Computed values

rev-vdW-DF2 run on CrF2 (P21/c) finished: average volume per atom = 13 Å³ per atom; vs measured: volume 12.96 Å³/atom (diffraction)
r2SCAN+rVV10 run on Ta₂WTe₂Se₄ (P3m1, #156) finished: average volume per atom = 24 Å³ per atom
SevenNet-0 (machine-learned potential) run on VPd3 (Pm-3m), +2.4% biaxial strain in the (111) plane (remark: not the ground state) finished: average volume per atom = 15 Å³ per atom; vs measured: unstrained VPd3 (I4/mmm): volume 14.34 Å³/atom (diffraction)
r2SCAN run on Y₂RuPt (P4/mmm, #123) finished: average volume per atom = 20 Å³ per atom
PBEsol run on La4PdAg3 (Pmm2), -0.75% biaxial strain in the (001) plane finished: average volume per atom = 26 Å³ per atom
HSE06 run on VCoNiSi3 (R3m) finished: average volume per atom = 13 Å³ per atom
PBEsol run on CuIn₂AsSe₂ (I4̄m2, #119), +1.5% (001) biaxial strain finished: average volume per atom = 26 Å³ per atom
r2SCAN+D3(BJ) run on Ti₃Se₄Te₂ (P3m1, #156), P = 3 GPa finished: average volume per atom = 23 Å³ per atom
PBEsol run on CsTmS₂ (R3̄m, #166), -1% (0001) biaxial strain finished: average volume per atom = 27 Å³ per atom
PET-OMAD-S (machine-learned potential) run on platinum digermanide (Pnnm, #58), -1% (001) biaxial strain finished: average volume per atom = 17 Å³ per atom; vs measured: unstrained PtGe2 (Pnnm): volume 17.39 Å³/atom (diffraction)
r2SCAN run on Y₂MgRh₄As₃ (P4̄m2, #115) finished: average volume per atom = 18 Å³ per atom
r2SCAN run on CsGeBr3 (Pnma) finished: average volume per atom = 35 Å³ per atom